First-principles data

Q: What does r2SCAN+U give for double perovskite CoO6Pr2Ti?
A: The electrons per atom (filled shells, Pr 5d) is 1.2, the band centre from the valence band top (filled shells, Pr 5d) is -3.35 eV, the electrons per atom (filled shells, Co 3d) is 7.2, the band centre from the valence band top (filled shells, Co 3d) is -2.53 eV, the electrons per atom (filled shells, Ti 3d) is 1.9 and the band centre from the valence band top (filled shells, Ti 3d) is -3.69 eV.

Task: estimate the r2SCAN with HSE06 band edges result for the Y vacancy (V_Y) in LaO12Y7 [C2/c] (site 4e at 0 0.72 0.25, in the growth that favours it most) (remark: further charges may be stable).
Answer: formation energy with Fermi level in mid gap 2.26 eV

Task: estimate the r2SCAN+rVV10 result for Br2Cr2OS [Pmmn] (at 0.5 GPa) (remark: doubtful).
Answer: theoretical band gap 0.94 eV

Task: estimate the DFT-r2SCAN result for BaYAuS3 [Cmcm].
Answer: gap slope with pressure -35.3 meV/GPa, theoretical gap slope with log volume 1.99 eV, theoretical least direct gap slope with log volume 0.99 eV and hydrostatic bulk modulus 56.4 GPa

Q: What does r2SCAN+rVV10 give for melt-quenched amorphous lanthanum aluminum hafnium oxynitride (Al/(La+Al+Hf) = 0.4, Hf/(La+Al+Hf) = 0.1, N/(N+O) = 0.31) (remark: a learned potential made the glass; this method failed its lab check; its conductivities tend to be low)?
A: The Allen-Feldman thermal conductivity at 300 K is 0.737 W/(m K) and the thermal diffusivity at 300 K is 0.348 mm²/s.

Q: What does DFT (LDA) give for Co3S4V [P-43m]?
A: The volume is 15.6 Å³ per atom.

Task: estimate the rVV10 result for h-boron nitride (+3.6% shear strain between [11-20] and [0001]).
Answer: lowest optical phonon at the zone centre (negative if imaginary) 45.35 cm⁻¹

Task: estimate the r2SCAN+rVV10 result for BaPtBi2 [Cmmm].
Answer: theoretical band gap 0.00 eV

Q: What does DFT-r2SCAN give for Pb13Pr3Rh4 [Pm-3n]?
A: The field gradient Vzz (Rh) is 2.36 ×10²¹ V/m² and the field gradient's asymmetry (Rh) is 0.00.

Task: estimate the DFT-r2SCAN result for Ag3Sr3Zn8 [Immm].
Answer: resistivity times mean free path along worst axis 22.0 ×10⁻¹⁶ Ω m²

Task: estimate the DFT-r2SCAN result for IrMoZn [P4mm].
Answer: lattice constant a 2.792 Å, lattice constant c 11.08 Å, density 13.59 g/cm³ and mean distance to the nearest neighbour 2.672 Å

Q: What does DFT-PBEsol give for cadmium carbodiimide [R-3m] (remark: without LO-TO splitting)?
A: The highest zone-center phonon frequency is 2042 cm⁻¹.

Q: What does r2SCAN+D3(BJ)-ATM give for silicon(IV) oxide [C2]?
A: The theoretical smallest direct gap is 6.528 eV.
In experiments on SiO2 (P42/mnm), the optical gap is 8.75 eV (single crystal, 290 K, optical absorption threshold).

Q: What does DFT-r2SCAN give for AgSn4Sr [P21/m]?
A: The absorption of a small sphere in water (400 to 700 nm) is 13 μm²/μm³ and the absorption of a small sphere in water (700 to 1350 nm) is 2.8 μm²/μm³.

Task: estimate the HSE06+D3(BJ) result for S2Se2TaTi [C2/m].
Answer: theoretical band gap 0.00 eV

Q: What does DFT-r2SCAN give for Al5In [C2/m]?
A: The interband ε2 (3 eV) is 5.3 and the interband ε2 (5 eV) is 1.0.

Q: What does DD-RSH-CAM give for N at an interstitial site (N_i) in 2H-moly disulfide?
A: The zero phonon line (hole capture at charge -1) is 0.75 eV, the relaxation energy (hole capture at charge -1) is 0.09 eV, the mean phonon energy (hole capture at charge -1) is 34 meV, the lower bound on the Huang Rhys factor (hole capture at charge -1) is 2.6, the classical barrier to nonradiative capture (hole capture at charge -1) is 1.24 eV and the emission peak if radiative (hole capture at charge -1) is 0.66 eV.

Q: What does DFT-r2SCAN give for Mn2Rh6B [Fm-3m]?
A: The permittivity at 633 nm (ε1) is -11 and the permittivity at 633 nm (ε2) is 19.

Q: What does r2SCAN+U give for Cr2Ge4MgO12 [C2]?
A: The elastic constant (C46) is -15.6 GPa.

Q: What does DFT-r2SCAN give for In3Hf4O12 [R3]?
A: The formation energy is -2.92 eV per atom.

Task: estimate the HSE06+D3(BJ) result for a Cl-for-Se substitution (Cl_Se) (next to 3 Ti) in S2Se4Sn2Ti [P-3m1] (1 in 16) (remark: doubtful: the moment doesn't fit the electron count, so bands are partly filled on this k-mesh).
Answer: theoretical widest gap near the Fermi level 0.705 eV, theoretical gap between filled and empty levels 0.000 eV, net spin moment of the cell 0.500 μB and largest spin moment on one atom 0.167 μB

Q: What does DFT-HSE06 give for PbCd2F6 [C2/m]?
A: The theoretical band gap is 4.54 eV.

Task: estimate the DFT-r2SCAN result for Al9BaPd [P63/mmc].
Answer: electrons per atom (filled shells, Ba 5p) 5.9, band centre from the Fermi level (filled shells, Ba 5p) -13.80 eV, electrons per atom (filled shells, Pd 4d) 9.3, band centre from the Fermi level (filled shells, Pd 4d) -5.01 eV, electrons per atom (filled shells, Al 3p) 2.2 and band centre from the Fermi level (filled shells, Al 3p) -3.72 eV

Task: estimate the DFT-r2SCAN result for C3InY3 [Pmma].
Answer: absorption of a small sphere in water (400 to 700 nm) 19 μm²/μm³ and absorption of a small sphere in water (700 to 1350 nm) 9.7 μm²/μm³

Task: estimate the DFT-r2SCAN result for Au6Cu5Fe [Immm].
Answer: net magnetic moment 0.00 μB per atom

Q: What does DFT-r2SCAN give for Mg2Na2PSb [P4mm]?
A: The distance to the next valence band is 0.00 eV.

Task: estimate the r2SCAN+rVV10 result for Rb3TlNp2Te6 [C2/m].
Answer: theoretical band gap with spin-orbit coupling 0.19 eV

Task: estimate the DFT-r2SCAN result for the Ag6F12Zr (0001) surface [R-3] (outermost layer 3 F, subsurface 3 F and 3 Ag).
Answer: work function 6.40 eV

Task: estimate the optPBE-vdW result for RuTa3 [P4/mmm] (+1.5% biaxial strain in the (001) plane).
Answer: volume 17.4 Å³ per atom

Task: estimate the r2SCAN+rVV10 result for Bi2Pd [Fm-3m].
Answer: colour CIELAB (L*) 84, colour CIELAB (a*) -1, colour CIELAB (b*) -4 and colour CIELAB (C*) 5

Q: What does r2SCAN and HSE06 give for MnMo2S4 [C2/m]?
A: The electronic permittivity is 12.5, the ionic permittivity is 3.50, the refractive index is 3.54, the birefringence is 1.106, the reflectance below the gap is 0.313 and the electronic polarisability is 22.7 Å³ per formula unit.

Q: What does r2SCAN with HSE06 band edges give for Cl on O's site in NaPrO2 [I41/amd] (in the growth that favours it most) (remark: further charges may be stable)?
A: The formation energy with Fermi level in mid gap is 0.94 eV.